First-principles data

At the DFT-PBEsol level, Sr4Ta2O9 [P63/m] (remark: without LO-TO splitting) shows a top optical phonon of 800 cm⁻¹.
According to DFT-r2SCAN, FePtAl$_{2}$ [Fm$\bar{3}$m, #225] has a shear modulus of 87.4 GPa, a Young's modulus of 221 GPa, a Poisson ratio of 0.26, a density of 9.59 g/cm³, a hydrostatic bulk modulus of 156 GPa and a universal anisotropy index of 0.53.
At the r2SCAN+rVV10 level, Fr2SbCl5 [I4mm] shows a volume of 36 Å³ per atom.
At the DFT-r2SCAN level, Cs$_{3}$Sr$_{2}$CaF$_{9}$ [P$\bar{3}$m1, #164] shows a mean electron mass of 0.47 electron masses.
According to DFT-HSE06, H at an interstitial site in monoclinic magnesium wolframate (remark: further charges may be stable) has a transition level above valence band (+1/0) of 4.08 eV and a transition level below conduction band (+1/0) of 0.77 eV.
At the DFT-r2SCAN level, Mg on Si's site next to interstitial H in 4H-SiC [P63mc] shows a transition level above valence band (+1/0) of 0.00 eV and a transition level above valence band (0/-1) of 0.42 eV.
At the DD-RSH-CAM level, a Ca-site vacancy in Sr$_{3}$CaHf$_{4}$O$_{12}$ [Pm, #6] shows a transition level above valence band (+2/+1) of 1.08 eV, a transition level below conduction band (+2/+1) of 6.22 eV, a transition level above valence band (-1/-2) of 2.11 eV and a transition level below conduction band (-1/-2) of 5.19 eV.
At the DFT-HSE06 level, a (010)-oriented surface of pinchite (Hg$_{5}$O$_{4}$Cl$_{2}$) (half a plane of Hg termination above Cl, from the bulk band edges) shows a surface electron affinity of 5.7 eV.
At the r2SCAN+rVV10 level, GaPH$_{4}$Cl$_{4}$ [I4$_{1}$/a, #88] shows a volume of 20 Å³ per atom.
At the DFT-r2SCAN level, neutral Ag on the Y site in Y$_{3}$Pd$_{3}$Ag$_{2}$ [P6$_{3}$/mcm, #193] (32-atom host supercell) shows a density of states within about 0.4 eV of the Fermi level of 0.533 states/eV per atom.
When AuGa2 (Fm-3m) is measured, the volume is 18.57 Å³/atom (diffraction). At the LAK level, AuGa$_{2}$ [Fm$\bar{3}$m, #225] shows a volume of 20 Å³ per atom.
According to r2SCAN with spin–orbit coupling, hole carriers in Ba$_{3}$La$_{4}$O$_{9}$ [R3, #146] has a highest power factor over relaxation time (300 K) of 9.4 ×10¹⁰ W/(m K² s) and a highest power factor over relaxation time (600 K) of 12 ×10¹⁰ W/(m K² s).